DFT results

sodium actinium osmium oxide Na2AcOsO6 (space group P21/c) by r2SCAN -> energy above hull (E_hull) 63 meV per atom, cohesive energy 5.06 eV per atom, density of states at the Fermi energy 0.32 per eV per atom, bare electronic specific heat coefficient γ 7.6 mJ/(mol K²), calculated density 6.69 g/cm^3, E_form (SOC) -1.976 eV per atom
lanthanum bismuth arsenide La5BiAs4 (space group R-3m) by r²SCAN+rVV10 -> energy above hull (E_hull) 14 meV per atom, cohesive energy 5.31 eV per atom, density of states at the Fermi energy 0.12 per eV per atom, bare electronic specific heat coefficient γ 2.9 mJ/(mol K²), calculated density 6.51 g/cm^3, E_form (SOC) -1.719 eV per atom
wurtz-stannite AgCd2GaS4 by r2SCAN -> V(300 K) 23.66 A^3/atom, theoretical density at a temperature of 300 K 4.66 g/cm^3, static-lattice bulk modulus 63 GPa, K(T = 0 K) 62 GPa, K(T = 300 K) 61 GPa, isobaric heat capacity at 300 K 184.8 J/(mol K); vs experiment: volume 23.30 Å³/atom (293 K, diffraction), density 4.726 g/cm³ (orthorhombic, X-ray density)
Gd2Co2I (space group P-6m2) by r2SCAN -> energy above hull (E_hull) 0.0 meV per atom, cohesive energy 4.33 eV per atom, density of states at the Fermi energy 1.01 per eV per atom, bare electronic specific heat coefficient γ 11.85 mJ/(mol K²), calculated density 7.78 g/cm^3, E_form (SOC) -0.574 eV per atom
V2Ni9Ga intermetallic (space group P4/mmm) by r2SCAN -> energy above hull (E_hull) 23 meV per atom, cohesive energy 4.74 eV per atom, density of states at the Fermi energy 0.65 per eV per atom, bare electronic specific heat coefficient γ 18.4 mJ/(mol K²), calculated density 8.86 g/cm^3
strontium manganese sulfide SrMn2S4 (space group Fdd2) by r2SCAN -> heat capacity at constant volume (50 K) 41.3 J/(mol K), heat capacity at constant volume (100 K) 95.2 J/(mol K), heat capacity at constant volume (200 K) 144.2 J/(mol K), heat capacity at constant volume (298 K) 159.6 J/(mol K), heat capacity at constant volume (600 K) 170.8 J/(mol K), heat capacity at constant volume (1000 K) 172.9 J/(mol K)
titanium tantalum sulfide Ti2TaS6 (space group P-31m), at: M by r²SCAN+rVV10, harmonic, at constant volume -> harmonic heat capacity CV at 298 K (r2SCAN) 198.9 J/(mol K)
Rh4Ir5 intermetallic (space group Immm) by r2SCAN -> energy above hull (E_hull) 7 meV per atom, cohesive energy 6.40 eV per atom, density of states at the Fermi energy 0.95 per eV per atom, bare electronic specific heat coefficient γ 20.25 mJ/(mol K²), calculated density 18.11 g/cm^3, E_form (SOC) -0.032 eV per atom